First-principles data

ZB InP; an independent-particle absorption spectrum (r²SCAN+rVV10, shifted to HSE06's gap); photovoltaic efficiency limit for an absorber thickness of 30 nm: 8.6 %; calculated absorption onset relative to the band gap: 0.04 eV; birefringence Δn at 589 nm: 0.000; n at 589 nm: 3.40; vs experiment: refractive index 3.327 (at 1000 nm)